Computed values

Task: estimate the DFT-r2SCAN result for TlSr2CaCu2O7 (P4/mmm).
Answer: plasma frequency 2.51 eV, RMS Fermi velocity 4.50 ×10⁵ m/s, ρ0λ product 38.0 ×10⁻¹⁶ Ω m², minimum unscreened plasma frequency 0.53 eV, largest principal plasma frequency 3.05 eV and ρ × λ (best axis) 26.3 ×10⁻¹⁶ Ω m²

Q: What does r²SCAN with HSE06 band edges give for the Dy self-interstitial (Dyᵢ) in Dy₂O₃ (#206) (defect formation energy minimized over growth conditions)?
A: The formation energy in the +3 charge state with the Fermi level at the valence band maximum is -8.55 eV, the formation energy in the +2 charge state with the Fermi level at the valence band maximum is -4.64 eV, the formation energy in the +1 charge state with the Fermi level at the valence band maximum is -0.07 eV, the formation energy in the 0 charge state with the Fermi level at the valence band maximum is 4.57 eV and the formation energy in the -1 charge state with the Fermi level at the valence band maximum is 9.72 eV.

Task: estimate the DFT-r2SCAN result for Au₂S (#63).
Answer: conduction-band effective mass 0.23 m_e

Task: estimate the r²SCAN+rVV10 result for Cs₂Ga₂As₂O (#12) (for T = 300 K).
Answer: median group velocity of heat-carrying phonons along the direction of lowest thermal conductivity 1.1 km s⁻¹ and median τph (heat carriers, lowest-κ direction) 22 ps

Q: What does DFT-r2SCAN give for Ac₂TeSF₂ (#164)?
A: The E(VB) − E(VB−1) is 0.00 eV.

Q: What does DFT-r2SCAN give for Ca6Mg2Ir (Fm-3m)?
A: The Fermi-level density of states is 0.62 per eV per atom.

Task: estimate the DFT-HSE06 result for Y₃Ga₃Cr₂O₁₂ (#230).
Answer: maximum absolute local magnetic moment on Cr (atomic-sphere integration) 2.49 μB

Task: estimate the DFT-r2SCAN result for the (001) surface plane of FeBe₂Si₃ (#108) (treated as non-magnetic).
Answer: specific surface energy 1.56 J m⁻²

Task: estimate the DFT-r2SCAN result for dolomite-type Mg₀.₅Cd₀.₅CO₃ (#148).
Answer: hydrostatic pressure coefficient of the energy gap 60.4 meV/GPa, computed band gap volume deformation potential -6.44 eV, computed direct-gap volume deformation potential aV -6.42 eV and bulk modulus −V(∂P/∂V) 107 GPa

Task: estimate the DFT-r2SCAN result for KVO2(SeO4)·H2O (P21/c).
Answer: conduction-band effective mass 4.40 m_e

Task: estimate the DFT (LDA) result for Sc₂GeO₄ (#227).
Answer: computed electronic band gap 1.93 eV

Task: estimate the DFT-r2SCAN result for NaCa6TiSi4O16(O2) (P-1).
Answer: mean atomic volume 13.2 A^3/atom
In experiments on it, the volume is 13.02 Å³/atom (diffraction).

Q: What does rVV10 give for a free-standing 2D crystal of ordered Hf₀.₂₅Zr₀.₇₅S₂ (#10) (layer count 1)?
A: The energy of cleavage is 0.38 J m⁻².

Q: What does DFT-r2SCAN give for La4As2O3S6 (Iba2)?
A: The mean atomic volume is 22.9 A^3/atom.

Q: What does rev-vdW-DF2 give for MgSn₂ (#189) (keeping the MgIn₂ lattice) (remark: doubtful)?
A: The electronic density of states near the Fermi level (within about 0.2 eV) is 0.435 states/eV per atom.

Task: estimate the r²SCAN+rVV10 result for KZn2PuCl8 (R-3).
Answer: me* (DOS) 17 m_e, 300 K effective density of conduction-band states NC 1.8e+21 cm^-3, energy of the next same-spin conduction band above the lowest conduction band 0.00 eV, spin splitting between the conduction band edges 1.64 eV, hole DOS mass mdh 18 m_e and NV (300 K) 1.9e+21 cm^-3

Task: estimate the DFT-HSE06 result for NiV₃S₆ (#2).
Answer: computed minimum vertical gap between the valence and conduction bands 0.57 eV

Task: estimate the r²SCAN+rVV10 result for PtSn3S8 (R-3m).
Answer: mean atomic volume 22.5 A^3/atom

Task: estimate the r²SCAN+rVV10 result for K₂Ga₂Se₃ (#12).
Answer: average Bader charge of K 0.80 e, average Bader charge of Ga 0.75 e and average Bader charge of Se -1.03 e

Task: estimate the DFT-PBEsol result for Zr4BN3 (Pm-3m) (at 6 GPa).
Answer: electronic density of states near the Fermi level (within about 0.2 eV) 0.307 states/eV per atom

Q: What does r²SCAN and r²SCAN+rVV10 give for ordered Sn₀.₂₅Ge₀.₇₅S (#6)?
A: The largest linear electro-optic coefficient is 3.74 pm/V, the largest EO figure of merit n³r is 146 pm/V and the max. EO figure of merit n³r/εr (εr parallel to the field) is 6.91 pm/V.

Task: estimate the DFT-PBEsol result for orthorhombic BaSi₂ (-3% uniaxial deformation along [010]).
Answer: strain energy 4.397 meV/atom and uniaxial stress (+ tensile, − compressive) -1.675 GPa

Task: estimate the DFT-r2SCAN result for RbCO (I4/mmm).
Answer: mean atomic volume 18.4 A^3/atom

Q: What does DFT-r2SCAN give for HfTi₂Ni₃PdAs₄ (#6)?
A: The nearest-neighbour bond length d(Ni–As) is 2.30 angstrom, the nearest-neighbour bond length d(Pd–As) is 2.51 angstrom, the nearest-neighbour bond length d(Ti–As) is 2.55 angstrom and the nearest-neighbour bond length d(Hf–As) is 2.71 angstrom.